First-principles data

Crystal & Space group & System & Functional & Result & measured \\
\hline
Hf2 Ni1 Pt1 & Amm2 & - & r2SCAN & shortest Hf–Ni bond length 2.66 Å; shortest Hf–Pt bond length 2.73 Å & - \\
Au2 In1 Y1 & P6$_{3}$/mmc & - & r2SCAN & volume per atom 21.7 Å^3/atom & Au2 In1 Y1 (Fm-3m): volume = 20.47 Å³/atom (diffraction) \\
Al16 La2 Pt9 & Immm & - & r2SCAN & real part of the dielectric constant at a wavelength of 633 nm -0.86; imaginary part of the dielectric constant at a wavelength of 633 nm 16 & - \\
Sc10Ge3As3 & P-62m & - & r2SCAN & PDOS(E$_{F}$) of scandium 3d orbitals per eV per atom of Sc 0.91; PDOS(E$_{F}$) of germanium 4s orbitals per eV per atom of Ge 0.004; PDOS(E$_{F}$) of germanium 4p orbitals per eV per atom of Ge 0.059; PDOS(E$_{F}$) of arsenic 4s orbitals per eV per atom of As 0.004; PDOS(E$_{F}$) of arsenic 4p orbitals per eV per atom of As 0.042 & - \\
stannite Ag$_{2}$ZnSnS$_{4}$ & - & - & r2SCAN & n-type DOS effective mass 0.16 m_e; electron effective density of states (Nc) at 300 K 1.5e+18 cm^-3; energy difference between the first and second conduction bands 2.12 eV; effective hole mass 0.91 m_e; valence band DOS mass 1.9 m_e; effective density of states at the valence band edge at 300 K 6.3e+19 cm^-3 & - \\
ordered Hf$_{0.875}$Zr$_{0.125}$O$_{2}$ & P1 & - & r2SCAN & dω_max/dP 3.2 cm-1/GPa; mode Grüneisen parameter γ of the highest optical phonon 0.95; minimum mode Grüneisen parameter for frequencies at or above 50 cm-1 0.79; bulk modulus (K) 219 GPa & - \\
Bi2 O10 Te2 W1 & C2/c & antisite tellurium on the bismuth sublattice & r2SCAN+rVV10 with HSE06 band edges & (+/3-) defect level above the top of the valence band 3.02 eV; (+/3-) defect level below the bottom of the conduction band 0.88 eV & - \\
Fe1 Li1 O6 Sm2 & R-3 & - & r2SCAN+U & ab-plane effective electron mass 5.1 m_e; conduction-band effective mass along c 2.0 m_e & - \\
Ag2 Ba1 Se4 Sn1 & Ama2 & - & r2SCAN+rVV10 & K$_{0}$ 40 GPa & - \\
cubic perovskite BaZrO$_{3}$ & - & zirconium self-interstitial & DD-RSH-CAM & (4+/2+) defect level above the top of the valence band 4.45 eV; (4+/2+) defect level below the bottom of the conduction band 1.36 eV; (2+/0) defect level above the top of the valence band 4.84 eV; (2+/0) defect level below the bottom of the conduction band 0.97 eV; (0/-) defect level above the top of the valence band 5.17 eV; (0/-) defect level below the bottom of the conduction band 0.64 eV & - \\
C16H20FeN14S2 & P-1 & - & r2SCAN+rVV10 & elastic stiffness C45 4.4 GPa; elastic stiffness C46 -2.1 GPa; elastic stiffness C56 -0.9 GPa & - \\
Pd2PtB & Imm2 & - & r2SCAN & ε$_{2}$^inter(0.5 eV) 44; ε$_{2}$^inter(0.75 eV) 43; ε$_{2}$^inter(1 eV) 35; ε$_{2}$^inter(1.25 eV) 38; ε$_{2}$^inter(1.5 eV) 30; ε$_{2}$^inter(2 eV) 18 & - \\